Simulation summary

According to B1WC, chalcopyrite CuGaTe2 (I-42d) (+0.5% uniaxial strain along [110]) has a calculated direct gap E_g,dir of 1.222 eV. In experiments on unstrained CuGaTe2 (I-42d), the band gap is 1.24 eV (at about 300 K).
At the r²SCAN with HSE06 band edges level, a-ZrO2 with a MnRe metal gate (remark: a learned potential made the glass; doubtful) shows a hole injection barrier of 3.684 eV.
According to DFT-r2SCAN, orthorhombic Ba3Ca(CN2)N2 (#62) has an E_f of -0.83 eV atom⁻¹.
At the DFT-HSE06 level, Sr2CuO4 (I4/mmm) shows a volume per atom of 13.0 Å3/atom.
According to DFT-HSE06, the (110) surface of Cd4TeSe2S (I-42m) (ending in Cd over 2 Se, from the bulk band edges) has a surface IP of 6.13 eV.
At the r²SCAN with spin–orbit coupling level, holes in Ga4AsP3 (P-43m) shows a maximum S²σ/τ at room temperature of 12 ×10¹⁰ W/(m K² s), a maximum S²σ/τ at 600 K of 39 ×10¹⁰ W/(m K² s) and a maximum S²σ/τ at 900 K of 74 ×10¹⁰ W/(m K² s).
According to DFT-r2SCAN, orthorhombic KIO2F2 (#29) has an electron DOS effective mass of 2.5 m₀, a CB effective density of states at room temperature of 9.8e+19 cm⁻³, a CB1–CB2 separation of 0.00 eV, an effective mass of holes of 5.1 m₀, a density-of-states mass m_d* for holes of 12 m₀ and a valence-band effective DOS at room temperature of 1e+21 cm⁻³.
According to DFT-r2SCAN, monoclinic ordered K0.5Li0.5CuTe (#12) has an E_f of -0.66 eV atom⁻¹.
According to BLYP, MnP-type IrSi (#62) has a total magnetic moment per atom of 0.00 μ_B/atom.
According to DFT-r2SCAN, orthorhombic Pd4AuAl (#65) has a minimum Pd–Al interatomic distance of 2.70 angstrom and a minimum Pd–Au interatomic distance of 2.71 angstrom.
According to DFT-r2SCAN, orthorhombic MgZn2Ga (#63) (remark: metallic, and in good metals electrons carry most of the heat) has a Pugh ratio (K/G) of 1.80, a longitudinal sound velocity of 4.73 km s⁻¹, a shear wave velocity of 2.67 km s⁻¹, a Debye sound velocity v_D of 2.97 km s⁻¹, a Debye temperature θ_D of 346 K and a minimum lattice contribution to the thermal conductivity of 0.86 W/(m·K).
At the r²SCAN+rVV10 level, monoclinic Tl3GdS3 (#11) shows a Weiss constant θ of -13 K.
At the DFT-r2SCAN level, Hf2ZnC (R3m) shows a minimum Hf–C interatomic distance of 2.24 angstrom and a minimum Hf–Zn interatomic distance of 2.97 angstrom.
At the DFT-r2SCAN level, Li3Pr2(BO3)3 (P21/c) shows a calculated density of 4.46 g/cm^3 and an energy above the convex hull of competing phases of 1 meV atom⁻¹.
According to DFT-r2SCAN, monoclinic RuSi (#14) has an elastic constant C11 of 429 GPa, an elastic constant C12 of 226 GPa, an elastic constant C13 of 181 GPa, an elastic constant C22 of 446 GPa, an elastic constant C23 of 138 GPa and an elastic constant C33 of 252 GPa.
At the DFT-r2SCAN level, rhombohedral Dy2Fe17C3 (#166) shows a ρ × λ (worst axis) of 25.7 ×10⁻¹⁶ Ω m² and a transport spin polarization of 51 %.
According to r²SCAN+rVV10 shifted to the HSE06 gap, monoclinic Cs3AcBi2Se6 (#12) has a calculated energy difference ΔE (absorption onset minus band gap) of 0.30 eV, a direct absorption onset at α = 10 μm⁻¹ of 3.07 eV, an optical absorption coefficient for vertical transitions at a wavelength of 589 nm of 0.00 per μm and a limiting efficiency of a 0.5-micrometre-thick solar cell based on the direct absorption spectrum of 5.1 %.
At the DFT-HSE06 level, p-type carriers in tetragonal DyIrSi3 (#107) shows a 600 K Seebeck coefficient when doped to 1e+18 carriers per cubic centimeter of 4 μV/K, a 600 K Seebeck coefficient when doped to 1e+19 carriers per cubic centimeter of 4 μV/K, a 600 K Seebeck coefficient when doped to 1e+20 carriers per cubic centimeter of 4 μV/K and a 600 K Seebeck coefficient when doped to 1e+21 carriers per cubic centimeter of 3 μV/K.
According to r²SCAN+rVV10 with HSE06 band edges, antimony incorporated on the molybdenum sublattice in α-MoO3 has an unpaired electron number in the q = +3 state of 0.00, an unpaired electron number in the q = +2 state of 1, an unpaired electron number in the q = +1 state of 0.00, an unpaired electron number in the q = 0 state of 1 and an unpaired electron number in the q = -1 state of 0.00.
According to r²SCAN+rVV10, I-42d CuInTe2(110) on F-43m CdSe(110) has a work of separation (WoS) of 0.92 J m-2, a closest atomic contact across the interface of 2.39 angstrom and an interface dipole potential step of -0.17 eV.
According to DFT-r2SCAN, cubic CuGaAl (#216) has an interband ε_2 at 0.5 eV of 46, an interband ε_2 at 0.75 eV of 14, an interband ε_2 at 1 eV of 5.0, an interband ε_2 at 1.25 eV of 3.7, an interband ε_2 at 1.5 eV of 5.4 and an interband ε_2 at 2 eV of 8.4.
At the HSE06+D3(BJ) level, monoclinic Hf3Se4Te2 (#12) (at 2 GPa) shows a calculated direct gap E_g,dir of 0.687 eV.
According to r²SCAN+rVV10, Sn8Ge41As20Te31 glass (at.%) (remark: a learned potential made the glass) has a c_v (harmonic, 100 K) of 0.196 J/(g K), a c_v (harmonic, 150 K) of 0.229 J/(g K), a c_v (harmonic, 200 K) of 0.243 J/(g K), a c_v (harmonic, 250 K) of 0.251 J/(g K), a c_v (harmonic, 300 K) of 0.255 J/(g K) and a c_v (harmonic, 400 K) of 0.260 J/(g K).
According to DFT-HSE06, CsBi3S5 (Pnma) has a calculated direct band gap of 2.05 eV, a calculated band gap with SOC of 1.58 eV and a calculated spin-orbit-corrected direct band-gap energy of 1.65 eV.